First-principles data

We ran r2SCAN+U+rVV10 on the cesium sodium manganese chloride Cs<sub>3</sub>NaMnCl<sub>6</sub> [R-3c] and found that its magnetic moment is 0.00 μB/atom. When the gadolinium tin telluride GdSnTe [P4/nmm] is calculated with r²SCAN, the density of states at the Fermi energy is 0.453 per eV per atom. We ran r²SCAN on Tb<sub>2</sub>SeS<sub>2</sub> [Pnma] and found that its crystal density is 6.77 g/cm3 and its ΔE vs. competing phases is -4 meV/atom. We ran r²SCAN on Li<sub>2</sub>TbSbSe<sub>4</sub> [P2/m] and found that its V/N is 23.3 A^3/atom. When the terbium iron gallium sulfide Tb<sub>3</sub>FeGaS<sub>7</sub> [P6<sub>3</sub>] (300 K) is calculated with r²SCAN, the a-axis phonon thermal conductivity κ<sub>ph</sub> is 0.66 W/m-K, the κ<sub>lat</sub> (b axis) is 0.66 W/m-K and the κ<sub>L</sub> along c is 1.2 W/m-K. When FrKTe [Pnma] is calculated with r2SCAN+rVV10, the computed E<sub>g</sub> is 2.34 eV. We ran r²SCAN on the (22-41) ErIr₂Al₃ surface [No. 191] and found that its surface energy per unit area is 1.66 J/m². When the rubidium palladium fluoride RbPd<sub>2</sub>F<sub>5</sub> [Imma] is calculated with r²SCAN, the bulk-to-shear modulus ratio is 2.79, the compressional wave velocity is 3.34 km s⁻¹, the transverse sound velocity is 1.65 km s⁻¹, the mean sound speed is 1.85 km s⁻¹, the characteristic Debye temperature Θ is 217 K and the minimum lattice contribution to the thermal conductivity is 0.58 W/m-K. We ran r2SCAN+rVV10 with HSE06 band edges on a H interstitial in As<sub>2</sub>SeS<sub>2</sub> [P2<sub>1</sub>/c] (growth conditions giving the lowest defect formation energy) and found that its formation energy (E<sub>F</sub> = E<sub>g</sub>/2) is 0.98 eV. When SO<sub>3</sub> (sulfur trioxide) [P2<sub>1</sub>/c] (+1% (001) biaxial strain) is calculated with HSE06+BSE, the electron–hole binding energy of the lowest direct excitonic state is 2.262 eV, the lowest bright exciton energy is 5.726 eV, the onset energy of strong light absorption (abs. coeff. 10/μm) is 5.585 eV, the R(589 nm) is 6.659 % and the refractive index at 589 nm is 1.696. When LaScZn<sub>4</sub> intermetallic [P6/mmm] is calculated with r²SCAN, the Re(ε) at 633 nm is -4.0 and the ε<sub>2</sub> at 633 nm is 13. We ran PBEsol+DMFT on VPt<sub>7</sub> intermetallic [Fm-3m] (pressurized to 2 GPa) and found that its largest lasting magnetic moment of any d shell in the paramagnetic regime is 1.314 μB, its largest equal-time local magnetic moment of any d shell is 2.236 μB and its ratio of the quasiparticle effective mass to the band mass is 1.426. When I-42d AgAlS2(101) on F-43m GaAs(110) is calculated with r2SCAN+rVV10 with HSE06 band edges, the valence band offset ΔE<sub>v</sub> (positive if lower in GaAs) is -1.43 eV and the conduction band offset ΔE<sub>c</sub> (positive if lower in GaAs) is 0.46 eV. We ran HSE06 on YMn₃(BO₃)₄ [No. 146] and found that its ε<sub>∞</sub> is 3.99, its refr. index is 2.00, its birefringence Δn is 0.097, its sub-gap reflectivity R is 0.111 and its electronic polarizability is 23.6 Å³ per formula unit. When Rb2PbTh2Te6 [C2/m] (at 300 K) is calculated with r2SCAN+rVV10, the cubic force at classical thermal amplitudes (% of harmonic) is 23, the Γ<sub>4ph</sub> as a percentage of Γ<sub>total</sub> for heat-carrying phonons is 10 and the off-diagonal contribution to lattice thermal conductivity in percent is 10. We ran r2SCAN+U shifted to the HSE06 gap on LiGd2MoO6 [C2/m] and found that its computed E<sub>onset</sub> − E<sub>g</sub> is 0.36 eV, its E<sub>onset</sub> (direct absorption, α = 10/μm) is 3.86 eV, its 589 nm absorption coefficient due to k-conserving transitions is 0.30 per μm and its ideal solar cell efficiency for a 0.5 μm thick absorber with direct absorption only is 7.3 %. When the aluminum bismuth sulfide AlBiS [Cmc2<sub>1</sub>] (-3% (001) biaxial strain) is calculated with r²SCAN, the maximum first-shell Al–neighbour separation r<sub>max</sub> is 2.352 Å and the out-of-plane strain ε<sub>⊥</sub> for the (001) orientation is 1.258 %. When the (101) surface of GdCoAl<sub>4</sub> intermetallic [Pmma] is calculated with r²SCAN, the vacuum work function is 3.77 eV. When La<sub>2</sub>Co<sub>4</sub>Ge<sub>3</sub>Sb [P4mm] is calculated with r²SCAN, the Fermi-level density of states is 0.52 per eV per atom. We ran r²SCAN on lacunar spinel Nb<sub>4</sub>GaS<sub>8</sub> and found that its V/N is 19.4 A^3/atom. Measurements on it find a volume of 19.15 Å³/atom (50 K, diffraction). When the sodium zinc phosphide Na<sub>4</sub>ZnP<sub>2</sub> [R-3m] is calculated with vdW-DF-cx, the electron effective mass m* is 0.20 m_e. When C<sub>32</sub>H<sub>22</sub>CuN<sub>8</sub>O<sub>4</sub>S<sub>4</sub> [P1] (pressurized to 2 GPa) is calculated with B1WC, the maximum atom-resolved spin moment is 0.385 μB. When a Sb vacancy defect in ordered Ga<sub>0.2</sub>Al<sub>0.8</sub>Sb [Imm2] (Wyck. 2b, frac. coords. 0 0.5 0.75) is calculated with r2SCAN+rVV10 with HSE06 band edges (remark: further charges may be stable), the (+1/−1) thermodynamic transition level above the valence band edge is 0.61 eV, the (+1/−1) thermodynamic transition level below the conduction band edge is 0.99 eV, the (−1/−3) thermodynamic transition level above the valence band edge is 0.96 eV and the (−1/−3) thermodynamic transition level below the conduction band edge is 0.64 eV. We ran r²SCAN on Mg<sub>2</sub>Ni<sub>3</sub>In<sub>2</sub> intermetallic [R3m] and found that its worst-axis resistivity scaling figure of merit ρ<sub>0</sub> × λ is 23.1 ×10⁻¹⁶ Ω m². When La2Ni4InGa [P-3m1] is calculated with r²SCAN, the Fermi-level density of states is 0.68 per eV per atom. We ran r2SCAN+rVV10 on Sn<sub>2</sub>GeTe<sub>3</sub> [Immm] and found that its electric field gradient (EFG) V<sub>zz</sub> at tin nuclei is -1.03 ×10²¹ V/m², its η of the EFG at Sn is 0.03, its electric field gradient (EFG) V<sub>zz</sub> at germanium nuclei is 1.88 ×10²¹ V/m², its Ge quadrupolar coupling magnitude is 8.91 MHz and its max. NQR freq. (Ge) is 1.48 MHz. When vacancy-ordered double perovskite Cs2SnBr6 [Fm-3m] is calculated with r2SCAN+rVV10, the electric field gradient (EFG) V<sub>zz</sub> at cesium nuclei is 0.00 ×10²¹ V/m², the electric field gradient (EFG) V<sub>zz</sub> at tin nuclei is 0.00 ×10²¹ V/m², the electric field gradient (EFG) V<sub>zz</sub> at bromine nuclei is 36.4 ×10²¹ V/m², the η of the EFG at Br is 0.00, the Br quadrupolar coupling magnitude is 272 MHz and the max. NQR freq. (Br) is 136 MHz. When LaBrI<sub>2</sub> [P2<sub>1</sub>/m] is calculated with HSE06, the electron effective mass m* is 1.07 m_e. When SrGaBi<sub>2</sub> intermetallic [P4/mmm] is calculated with TM, the ΔH<sub>f</sub> is -0.44 eV/atom. We ran PET-OMat-S (machine-learned potential) on the strontium nickel silicide SrNi<sub>2</sub>Si [Pmmn] and found that its bulk elastic modulus is 67 GPa. We ran r2SCAN+rVV10 on the mercury uranium iodide HgUI<sub>6</sub> [P-1] and found that its magnetisation μ<sub>0M</sub> is 0.069 T. When La<sub>4</sub>AgGa<sub>2</sub> intermetallic [R-3m] is calculated with r²SCAN, the lightness (L*) is 78, the CIE a* is 2, the colour coordinate b* is -5 and the chroma in the CIE L*a*b* colour space is 5.